{"formula": "K2CdPb (Ama2, 16 atoms per cell, diffraction)", "source": "measured", "conventional cell volume": "608.6 Å³, or 38.04 Å³ per atom"}
{"formula": "CeZn11 (I41/amd, Z = 4, 293 K, diffraction)", "source": "measured", "conventional cell volume": "779.7 Å³, or 16.24 Å³ per atom"}